Computed values

PET-OMat-S (machine-learned potential) run on H1 Li1 in R3m, rhombohedral finished: atomic volume = 8.2 Å^3/atom [expt.: H1 Li1 (Fm-3m): volume = 8.45 Å³/atom (diffraction)]
DFT (PBEsol) run on Ge4S2SeTe in R3m finished: directional harmonic mean hole mass ⟨1/mh*⟩⁻¹ = 0.170 m_0, Voigt–Reuss–Hill shear modulus = 30.52 GPa, E_VRH = 75.86 GPa, c11 = 117.0 GPa, c12 = 28.10 GPa